[r²SCAN] sylvite (KCl): effective isotropic shear modulus μ = 10.4 GPa, E_iso = 26.6 GPa, ν_iso = 0.271, single-crystal elastic constant C11 = 46.3 GPa, single-crystal elastic constant C12 = 5.8 GPa, single-crystal elastic constant C13 = 5.8 GPa; vs measured: shear modulus = 9.47 GPa (300 K), Young's modulus = 25 GPa (cubic, 293 K, polycrystalline average calculated from single-crystal elastic data), Poisson's ratio = 0.28 (rock salt, 298 K, Hill average from single-crystal elastic constants, ultrasonic pulse), C11 = 40.95 GPa (adiabatic), C12 = 6.9 GPa (295 K)
[optB86b-vdW] uraninite (UO2): effective isotropic shear modulus μ = 93.6 GPa, E_iso = 245 GPa, ν_iso = 0.308, single-crystal elastic constant C11 = 386 GPa, single-crystal elastic constant C12 = 126 GPa, single-crystal elastic constant C13 = 126 GPa; vs measured: shear modulus = 87.5 GPa (single crystal, 298 K, Voigt-Reuss-Hill average of ultrasonic single-crystal constants), Young's modulus = 192.9 GPa (ceramic, 298 K, density 10.37 g/cm3), Poisson's ratio = 0.302 (fluorite, 298 K, sample density 10.37 g/cm3), C11 = 396 GPa (cubic, single crystal, 298 K), C12 = 121 GPa (fluorite, single crystal)
[r²SCAN+D3] B1 LaTe: effective isotropic shear modulus μ = 24.1 GPa, E_iso = 63.8 GPa, ν_iso = 0.325, single-crystal elastic constant C11 = 155 GPa, single-crystal elastic constant C12 = 13.6 GPa, single-crystal elastic constant C13 = 13.6 GPa
[r²SCAN] AlB2-type VB2 (space group P6/mmm): effective isotropic shear modulus μ = 256 GPa, E_iso = 597 GPa, ν_iso = 0.164, single-crystal elastic constant C11 = 719 GPa, single-crystal elastic constant C12 = 123 GPa, single-crystal elastic constant C13 = 125 GPa; vs measured: Young's modulus = 510 GPa